MgSiO3 [P-1]; r²SCAN; electronic contribution to the dielectric constant from r2SCAN 2.77; vs experiment: MgSiO3 (Pbca): electronic permittivity = 2.69 (along b, 60 K, polarised infrared reflectance)
CaMg2N2 [P-3m1]; r²SCAN; electronic contribution to the dielectric constant from r2SCAN 5.16
Pb2UO5 [C2/c]; r²SCAN; electronic contribution to the dielectric constant from r2SCAN 5.70
BeO [Fdd2]; r²SCAN; electronic contribution to the dielectric constant from r2SCAN 2.96; vs experiment: BeO (P63mc): electronic permittivity = 3 (optical dielectric constant)
Cs2TeSe2 [Cmc21]; r²SCAN; electronic contribution to the dielectric constant from r2SCAN 5.68
CaV4O11 [Cmcm]; r²SCAN; electronic contribution to the dielectric constant from r2SCAN 3.70
MgP8Te [P21/m]; r²SCAN; electronic contribution to the dielectric constant from r2SCAN 9.30
pyrochlore Hg2Ta2O7; r²SCAN; electronic contribution to the dielectric constant from r2SCAN 6.13
ScGaAs2 [Cmc21]; r²SCAN; electronic contribution to the dielectric constant from r2SCAN 18.38
TlAlO2 [R32]; r²SCAN; electronic contribution to the dielectric constant from r2SCAN 4.91
Zn2SiO5 [Imm2]; r²SCAN; electronic contribution to the dielectric constant from r2SCAN 2.75
Nb2Pd3Se8 [Pbam]; r²SCAN; electronic contribution to the dielectric constant from r2SCAN 14.57
BaSrHfZrO6 [F-43m]; r²SCAN; electronic contribution to the dielectric constant from r2SCAN 4.27
MgHgTe2 [I-42d]; r²SCAN; electronic contribution to the dielectric constant from r2SCAN 7.68
MgMoTeO6 [P21212]; r²SCAN; electronic contribution to the dielectric constant from r2SCAN 4.23
SrO [P6222]; r²SCAN; electronic contribution to the dielectric constant from r2SCAN 3.47; vs experiment: SrO (NaCl type, Fm-3m): electronic permittivity = 3.31
Y2ZnS4 [Pnma]; r²SCAN; electronic contribution to the dielectric constant from r2SCAN 5.43